Mg7Ag12Ga (R3m) was studied in DFT-r2SCAN, where its E_above_hull equals 13 meV/atom, its energy of cohesion equals 2.61 eV per atom, its density of states at the Fermi energy equals 0.26 per eV per atom, its Sommerfeld constant without mass enhancement equals 12.4 mJ/(mol K²) and its ρ equals 7.24 g/cm3.
Within DFT-r2SCAN, half-Heusler TmNiSb is found to have an isochoric heat capacity C$_{V}$ at T = 50 K of 24.3 J/(mol K), an isochoric heat capacity C$_{V}$ at T = 100 K of 52.8 J/(mol K), an isochoric heat capacity C$_{V}$ at T = 200 K of 68.1 J/(mol K), an isochoric heat capacity C$_{V}$ at T = 298 K of 71.7 J/(mol K), an isochoric heat capacity C$_{V}$ at T = 600 K of 74.1 J/(mol K) and an isochoric heat capacity C$_{V}$ at T = 1000 K of 74.4 J/(mol K).
monoclinic LaMoB$_{3}$ (P2$_{1}$/m, No. 11) was studied in DFT-r2SCAN, where its E_above_hull equals 73 meV/atom, its energy of cohesion equals 6.08 eV per atom, its density of states at the Fermi energy equals 0.34 per eV per atom, its Sommerfeld constant without mass enhancement equals 4.00 mJ/(mol K²) and its ρ equals 7.26 g/cm3.
Within DFT-r2SCAN, Y2W4Al3C3 (C2/c) is found to have an E_above_hull of 0.0 meV/atom, an energy of cohesion of 6.50 eV per atom, a density of states at the Fermi energy of 0.49 per eV per atom, a Sommerfeld constant without mass enhancement of 13.8 mJ/(mol K²), a ρ of 9.53 g/cm3 and an E$_{form}$ (SOC) of -0.347 eV per atom.
tetragonal BaCo$_{2}$Sb$_{2}$ (I4/mmm, No. 139) was studied in PBEsol+DMFT, where its electronic specific heat coefficient equals 30.675 mJ/(mol K²).
Within r2SCAN+rVV10, monoclinic AuNb$_{4}$P$_{2}$S$_{20}$ (C2/c, No. 15) is found to have an E_above_hull of 0.0 meV/atom, an energy of cohesion of 4.36 eV per atom, a density of states at the Fermi energy of 0.12 per eV per atom, a Sommerfeld constant without mass enhancement of 7.8 mJ/(mol K²), a ρ of 3.50 g/cm3 and an E$_{form}$ (SOC) of -0.669 eV per atom.
In the lab, LaIr2Si2 (P4/nmm) shows a Sommerfeld coefficient of 8.1 mJ/(mol K²) (from the heat capacity, on a polycrystal). Within DFT-r2SCAN, high-temperature LaIr$_{2}$Si$_{2}$ is found to have an E_above_hull of 22 meV/atom, an energy of cohesion of 6.61 eV per atom, a density of states at the Fermi energy of 0.54 per eV per atom, a Sommerfeld constant without mass enhancement of 6.30 mJ/(mol K²), a ρ of 10.93 g/cm3 and an E$_{form}$ (SOC) of -1.096 eV per atom.
Within r2SCAN+DMFT at 600 K with a fixed double counting, monoclinic Y$_{3}$FeNi (C2/m, No. 12) (double counting: fixed, bands: r2scan, kelvin: 600) is found to have a magnetic-ion share of the DMFT DOS at the gap edge where that share is smaller (0 if gapless or if a wide band sets the gap) of 0.00 % and an electronic heat capacity coefficient by DMFT of 22.5 mJ/(mol K²).
Sc2Mn4Ni3C3 (C2/c) was studied in DFT-r2SCAN, where its E_above_hull equals 110 meV/atom, its energy of cohesion equals 5.10 eV per atom, its density of states at the Fermi energy equals 0.45 per eV per atom, its Sommerfeld constant without mass enhancement equals 12.7 mJ/(mol K²) and its ρ equals 6.38 g/cm3.
Within PBEsol+DMFT, the (110) surface of Hf4ZrCo5 (P4/mmm) (6.6 Å film) is found to have an electronic specific heat coefficient of 22.55 mJ/(mol K²).
Within PBEsol+DMFT, trigonal TiZn$_{2}$ (P$\bar{3}$m1, No. 164) (lattice parameters set to ScZn$_{2}$ values) is found to have an electronic specific heat coefficient of 7.719 mJ/(mol K²).
Within DFT-r2SCAN, stannite CZGS (Cu2ZnGeS4) is found to have an isochoric heat capacity C$_{V}$ at T = 50 K of 49.6 J/(mol K), an isochoric heat capacity C$_{V}$ at T = 100 K of 104.0 J/(mol K), an isochoric heat capacity C$_{V}$ at T = 200 K of 160.0 J/(mol K), an isochoric heat capacity C$_{V}$ at T = 298 K of 180.0 J/(mol K), an isochoric heat capacity C$_{V}$ at T = 600 K of 194.4 J/(mol K) and an isochoric heat capacity C$_{V}$ at T = 1000 K of 197.6 J/(mol K).